Calculated properties

At the r2SCAN meta-GGA level, Ca5Ag2Au (space group I4/mcm, No. 140) shows a volume of 28.7 Å³/atom.
At the PET-MAD-S 1.6 (machine-learned potential) level, La2TaNbO8 (space group Pnc2, No. 30) (at 12 GPa) shows a volume of 13.4 Å³/atom.
According to HSEsol, La3Cd2 (space group I4/mmm, No. 139) has a volume of 30.8 Å³/atom.
At the r2SCAN meta-GGA level, Ca2Ag3Al4Sn (space group P-4m2, No. 115) shows a volume of 21.4 Å³/atom.
At the r²SCAN+rVV10 level, iron indium sulfide (space group P-3m1, No. 164) shows a volume of 22.9 Å³/atom.
At the GGA-PBEsol level, Sr4Ag4AsPBi2 (space group P3m1, No. 156) (1 + 1 superlattice) shows a volume of 26.3 Å³/atom.
At the r2SCAN meta-GGA level, BaZn2In2 (space group P4/nmm, No. 129) shows a volume of 25.5 Å³/atom.
At the r2SCAN meta-GGA level, La3Pt3Zn (space group Cmcm) shows a volume of 23.8 Å³/atom.
According to r2SCAN meta-GGA, Cd2ZnS3 (space group P63mc) has a volume of 23.4 Å³/atom.
According to EAM (force field), WFeNi6 (space group P4/mmm, No. 123) has a volume of 11.4 Å³/atom.
At the r2SCAN meta-GGA level, L10 FeNi shows a volume of 11.1 Å³/atom. When it is measured, the volume is 11.49 Å³/atom (diffraction).
According to r2SCAN meta-GGA, V2RhIrGe2 (space group Pm) has a volume of 16.1 Å³/atom.
At the HISS level, ScGaO3 (space group R-3c, No. 167) shows a volume of 10.1 Å³/atom.
At the GGA-PBEsol level, CdHg4Zn3S8 (space group P3m1, No. 156) shows a volume of 22.9 Å³/atom.
At the r²SCAN+rVV10 level, K2BaNp2S7 (space group I4/mmm, No. 139) shows a volume of 28.8 Å³/atom.
At the HSE06 hybrid DFT level, TaVRu2 (space group P4/mmm) shows a volume of 14.4 Å³/atom.